According to r2SCAN+rVV10, Ba6 S14 Zn6 Zr1 in I4/mcm, #140 has a √⟨u²⟩ per Cartesian component for Ba at 298 K of 0.109 Å, a √⟨u²⟩ per Cartesian component for Zn at 298 K of 0.104 Å, a √⟨u²⟩ per Cartesian component for Zr at 298 K of 0.089 Å and a √⟨u²⟩ per Cartesian component for S at 298 K of 0.106 Å.

At the r²SCAN level, Al5 Pd3 Sr1 in Cmcm, #63 shows a wavelength of the reflectance dip of 460 nm and a reflectivity at the bottom of the spectral dip of 40 %.

At the r²SCAN level, Gd2 O4 Sr1 in Pnma, #62 shows an electron effective mass m* of 1.10 m0.

At the r²SCAN level, ScPd5Zn4 in P4/mmm (remark: metallic, and in good metals electrons carry most of the heat) shows a B/G of 4.47, a longitudinal sound velocity v$_L$ of 4.50 km s⁻¹, a speed of sound (transverse waves) of 1.87 km s⁻¹, a Debye-averaged speed of sound of 2.11 km s⁻¹, a Debye temperature of 257 K and a minimum lattice thermal conductivity of 0.76 W/m-K.

At the r²SCAN level, K1 Mg1 P1 in P4/nmm, #129 shows a stiffness matrix element C$_{11}$ of 81.7 GPa, a stiffness matrix element C$_{12}$ of 8.8 GPa, a stiffness matrix element C$_{13}$ of 18.8 GPa, a stiffness matrix element C$_{33}$ of 48.7 GPa, a stiffness matrix element C$_{44}$ of 15.0 GPa and a stiffness matrix element C$_{66}$ of 33.8 GPa.

At the r2SCAN+rVV10 with HSE06 band edges level, TiAl(101) on GaN(10−10) (wurtzite structure) shows an electron barrier height of 0.81 eV.

According to v2-sregTM, Al1 Ga1 La1 Zn2 in Imm2, #44 (+1% biaxial strain in the (001) plane) has a DOS within ~0.2 eV of E$_F$ of 0.297 states/eV per atom.

According to r2SCAN+rVV10, amorphous In$_{0.74}$Al$_{0.13}$Hf$_{0.13}$O$_{1.565}$ (remark: a learned potential made the glass; this method failed its lab check; its conductivities tend to be low) has an Allen–Feldman (AF) thermal conductivity at T = 300 K of 0.782 W/m-K and a heat diffusivity at 300 K of 0.317 mm²/s.

According to r²SCAN, tetragonal Mn2B in I4/mcm has an absorption cross section per unit volume of a small sphere in water from 400 to 700 nm of 11 μm²/μm³ and an absorption cross section per unit volume of a small sphere in water from 700 to 1350 nm of 3.5 μm²/μm³.

According to r²SCAN, Ca2 Ru2 Zn1 in Immm, #71 has a bare intraband plasma frequency ħω_p of 5.07 eV, a lowest unscreened intraband plasma energy over electric-field directions of 2.40 eV, a lowest plasmon energy of 11.15 eV, a solar-weighted absorptance of an optically thick sample of 46 %, a visible light transmittance of a 10 nm film of 27 % and a width of the photon-energy range with hyperbolic dispersion of 0.52 eV.

According to MACE-MPA-0 (machine-learned potential), Ca3 O1 Si1 in Pnma, #62 has a cell volume per atom of 21.5 A^3/atom. Experimentally, Ca3 O1 Si1 (Pnma) has a volume of 20.98 Å³/atom (diffraction).

According to r2SCAN with HSE06's shift, amorphous Al77Si13Ca10 oxide (remark: a learned potential made the glass) has a calculated Tauc-plot optical bandgap of 5.728 eV and a refractive index n at λ = 633 nm of 1.650.

At the r2SCAN+rVV10 level, Cs3 Ge1 Se3 in C2/c, #15 shows a stiffness matrix element C$_{11}$ of 34.7 GPa, a stiffness matrix element C$_{12}$ of 10.1 GPa, a stiffness matrix element C$_{13}$ of 10.5 GPa, a stiffness matrix element C$_{22}$ of 27.6 GPa, a stiffness matrix element C$_{23}$ of 4.4 GPa and a stiffness matrix element C$_{33}$ of 26.4 GPa.

According to MACE-MPA-0 (machine-learned potential), RhSbS in Pmn21 (-1.5% uniaxial strain along [100]) has a strain-induced change in total energy of 1.453 meV per atom and a σ (uniaxial, tension positive) of -1.545 GPa.

At the r²SCAN level, Pt5 Ru1 Ti2 in Pbam, #55 shows an average Bader charge of Ti of 1.65 e, an average Bader charge of Ru of -0.12 e and an average Bader charge of Pt of -0.64 e.

According to r2SCAN with HSE06 band edges, S-site Br in K1 Nb1 S2 in P6$_3$/mmc, #194 has a 300 K emission peak width (FWHM) for capture of a VBM hole by the 0 charge state of 0.26 eV.